Computed values

Al2BeYB (#107)
functional: r2SCAN
formation energy: -0.4 eV/atom

Sn3Ge5 (P-43m)
functional: GFN1-xTB (tight binding)
volume: 27 Å³/atom

In2Ni3Se2 (#166), compare: mixture
functional: PBEsol
volume in PBEsol: 16.58 Å³ per atom
formation energy in PBEsol: -0.352 eV per atom

Si7B6O23 (R3)
functional: r2SCAN
density: 2.04 g/cm³
energy above competing phases: 37 meV/atom
cohesive energy: 6.54 eV/atom

La2GeSe (#123)
functional: r²SCAN+rVV10
volume: 29 Å³/atom

rock-salt ScN, +0.75% biaxial strain parallel to (001)
functional: SevenNet-l3i5 (machine-learned potential)
remark: without LO-TO splitting
highest zone-center phonon: 313 cm-1
experiment: ScN (Fm-3m): highest zone-centre phonon = 340.7 cm⁻¹ (film, spectroscopic ellipsometry)

V2AlBO8 (#5)
functional: r2SCAN
magnetic moment: 0.0 μB/atom

YOBr (P4/nmm)
functional: r2SCAN
electronic permittivity by r2SCAN: 3.78

BiSrRb (#129)
functional: HSE06
computed band gap: 1.3 eV

AgGe2SbTe4 (#166)
functional: r2SCAN
magnetic moment: 0.0 μB/atom

Pt2Mn (#71)
functional: PBE
volume: 15 Å³/atom

zinc-blende GaP (#216), uniaxial [110] strain of +2%
functional: PBE0@PBE
computed smallest direct gap: 3.265 eV
experiment: unstrained GaP (F-43m): smallest direct gap = 2.78 eV (E0 end point of the alloy series)

CoMnO4H (#6)
functional: r²SCAN+U
density: 5.33 g/cm³
energy above competing phases: 36 meV/atom

rock-salt TiC
functional: PBEsol
density: 5.026 g/cm³
mean distance to the nearest neighbour: 2.147 Å
lattice constant a: 4.293 Å
mean distance from Ti to its 6 nearest neighbours: 2.147 Å
experiment: density = 4.9 g/cm³ (fibre), a = 4.32 Å

CdCaLi (#62), wavelength: 350, thickness: 10
functional: PBEsol, for the best-conducting or the mean polarisation
remark: above a zero of ε1 at 3.44 eV that is too damped to count
energy of the lowest plasmon for the best-conducting or the mean polarisation: 8.23 eV

calcite CaCO3, under 10 GPa pressure
functional: HSE06@PBE
computed band gap: 7.3 eV

CSi5 (P-6m2), -0.5% biaxial strain in the (0001) plane
functional: LDA
density of states within about 0.4 eV of the Fermi level: 0.136 states/eV per atom

AgFe2GaTe4 (I-42m)
functional: r²SCAN+rVV10
density: 5.77 g/cm³
energy above competing phases: 86 meV/atom
cohesive energy: 3.37 eV/atom

Al3AuMg2 (#63)
functional: r2SCAN
share of sunlight that a flat surface absorbs: 21 %
plasmonic quality −ε1/ε2 at 300 nm: 1.88
reflectance at 300 nm: 76 %
transmittance of daylight through a film 10 nm thick: 15 %
contrast of the reflectance between polarisations at 300 nm: 4 points
ratio of the second-greatest to the greatest of the three principal plasma energies: 0.95

Ba4Sb2O (#107)
functional: r2SCAN
electronic permittivity by r2SCAN: 7.94

WSeTe, ultrathin sheet, bilayer, one layer rotated by 180°, Te directly above Se
functional: vdW-DF-C09
computed smallest direct gap: 0.758 eV

cubic BAs, under biaxial strain of +2.4% in the (001) plane, other dimensions fixed
functional: GFN1-xTB (tight binding)
hole mass (harmonic mean over directions): 0.195 m_e
energy relative to the unstrained cell: 16.78 meV/atom
mean in-plane stress, positive in tension: 8.070 GPa

CdZnSeTe (#25), superlattice period 3 + 3
functional: PBEsol
electron effective mass: 0.06 m_e

Zr2As2S (#164)
functional: PBEsol
volume: 21 Å³/atom